First-principles data

With DFT (r2SCAN), we obtain for Co4Nb2O9 [P-3c1] an atomic volume of 11 Å3/atom. As measured, it has a volume of 10.96 Å³/atom (diffraction).
With DFT (r2SCAN), we obtain for Fe6Al2C [P4/mmm] an atomic volume of 12 Å3/atom.
Calculations on HgO<sub>6</sub>Sc<sub>2</sub>Si [P-1] with r2SCAN+rVV10 yield an atomic volume of 12 Å3/atom.
With r2SCAN+U, we obtain for O<sub>6</sub>TiV<sub>2</sub> [Pmn2<sub>1</sub>] an atomic volume of 10 Å3/atom.
With DFT (r2SCAN), we obtain for Al<sub>2</sub>Co [I4/mmm] an atomic volume of 13 Å3/atom.
With TM, we obtain for AsSc<sub>2</sub>Te [P6<sub>3</sub>/mmc] (biaxially strained by -3% in the (0001) plane) an atomic volume of 22 Å3/atom.
With DFT (r2SCAN), we obtain for N<sub>2</sub>OSiZr [Cc] an atomic volume of 15 Å3/atom.
With DFT (r2SCAN), we obtain for CdMg<sub>2</sub>N<sub>2</sub> [I4/mmm] an atomic volume of 13 Å3/atom.
Calculations on As<sub>2</sub>In<sub>5</sub>N<sub>3</sub> [I4/mmm] with SevenNet-l3i5 (machine-learned potential) yield an atomic volume of 18 Å3/atom.
Calculations on PdPb2 [I4/mcm] with LAK yield an atomic volume of 27 Å3/atom. Experimentally, it has a volume of 22.95 Å³/atom (diffraction).
With HSEsol, we obtain for BaGe<sub>2</sub> [Pnma] an atomic volume of 29 Å3/atom. Experiment gives BaGe2 (I41/amd) a volume of 27.76 Å³/atom (diffraction).
With DFT (r2SCAN), we obtain for InLa<sub>3</sub>Pd<sub>8</sub> [R3m] an atomic volume of 20 Å3/atom.
With DFT (PBEsol), we obtain for Ru<sub>6</sub>VW [P-6m2] an atomic volume of 14 Å3/atom.
With BEEF-vdW, we obtain for HfHgPd [P4/nmm] an atomic volume of 21 Å3/atom.
With HSEsol, we obtain for Ge<sub>15</sub>IPbSb<sub>31</sub>Zn<sub>16</sub> [P1] an atomic volume of 28 Å3/atom.
With hybrid DFT (HSE06), we obtain for Mg4RhNi [P4/mmm] an atomic volume of 17 Å3/atom.